Calculated properties

a learned potential (on structures that it relaxed and DFT didn't) predicts that Mg3B2N4 (Ibam, #72) (ion: Mg, by: vacancy, directions: 1) has a Mg vacancy migration barrier from a machine-learned potential of 1.13 eV. GGA-PBEsol predicts that the (11-20) surface of Si3Ge2Sn (P3m1, #156) (4.0 Å slab, dangling bonds saturated with H) has a surface ionization energy of 4.99 eV. r²SCAN+D4 gives mercuric iodide (Cmce, #64) a net magnetization of 0.00 μB per atom. GGA-PBEsol predicts that Na2S2O7 (P1) has an average volume per atom of 14.6 Å3/atom. When Na2S2O7 (P-1) is measured, the volume is 12.47 Å³/atom (diffraction). r²SCAN+U predicts that V2O4·H2O (Fmm2, #42) has a ρ_calc of 2.84 g/cm³ and an energy above the lowest-energy combination of other phases of 138 meV per atom. GGA-PBEsol gives Ir2B (Fm-3m, #225) (remark: doubtful) an electron-phonon coupling constant λ of 1.506 and an electron mean free path (EMFP) at 300 K of 2.449 nm. r²SCAN gives TiW2 (I4/mmm, #139) a G of 63 GPa and a Young modulus of 173 GPa. GGA-PBE gives rock-salt tantalum carbide (Fm-3m, #225) (+1.2% uniaxial strain parallel to [001]) a near-Fermi-level density of states (DOS, window half-width ≈ 0.2 eV) of 0.323 states/eV per atom, a mean Fermi velocity ⟨vF⟩ of 9.393 10⁵ m/s, a ħω_p (directional average) of 8.116 eV, a ħω_p,ab of 8.143 eV, a bare c-axis plasma frequency ωp,c of 8.060 eV and a directionally averaged resistivity–mean free path product of 7.109 10⁻¹⁶ Ω m². In experiments on unstrained TaC (Fm-3m), the plasma energy is 7.9 eV (fit to optical phase data).